Values from experiment

According to lab measurements, Tm3Fe5O12 (garnet, Ia-3d, 160 atoms per cell) has a unit cell volume of 1885 Å³.
In the laboratory, Zn2Mo3O8 (P63mc, 26 atoms per cell, 293 K, diffraction) shows a unit cell volume of 287.6 Å³.
According to lab measurements, SrTb2O4 (Pnma, Z = 4, diffraction) has a unit cell volume of 417.4 Å³.
In the laboratory, Y2O2Bi (ThCr2Si2 type, I4/mmm, Z = 2, polycrystal, nominal O content x = 1.5, excess interstitial O, powder XRD Rietveld) shows a unit cell volume of 198.8 Å³.
According to lab measurements, K2GeF6 (P63mc, Z = 2) has a unit cell volume of 261.7 Å³.
In the laboratory, Cu5Zn8 (γ, cI52, I-43m, Z = 4) shows a unit cell volume of 695.5 Å³.
According to lab measurements, USb2 (tetragonal anti-Cu2Sb type, P4/nmm, 6 atoms per cell, 300 K, powder X-ray diffraction) has a unit cell volume of 161.2 Å³.
In the laboratory, Fe2(SO4)3 (rhombohedral, R-3, hexagonal axes, 102 atoms per cell, single crystal, X-ray diffraction) shows a unit cell volume of 1303 Å³.
In the laboratory, BrNO3 (P212121, 20 atoms per cell, single crystal, 190 K, single-crystal X-ray diffraction) shows a unit cell volume of 331.8 Å³.
In the laboratory, ScZn (Pm-3m, 2 atoms per cell, diffraction) shows a unit cell volume of 37.6 Å³.
In the laboratory, PrCoO3 (Pnma, 20 atoms per cell, 295 K, powder XRD) shows a unit cell volume of 217.1 Å³.
According to lab measurements, TePbO3 (C2/c, 120 atoms per cell, 295 K, diffraction) has a unit cell volume of 2095 Å³.
According to lab measurements, C6H11O5N (P1, Z = 1, 150 K, diffraction) has a unit cell volume of 187.5 Å³.
In the laboratory, Bi (A7, R-3m, hexagonal axes, 6 atoms per cell, 293 K) shows a unit cell volume of 211 Å³.
According to lab measurements, K2TcBr6 (K2PtCl6 type, Fm-3m, Z = 4) has a unit cell volume of 1115 Å³.
In the laboratory, LaZnPb (P63/mmc, Z = 4, Guinier powder X-ray diffraction) shows a unit cell volume of 320.1 Å³.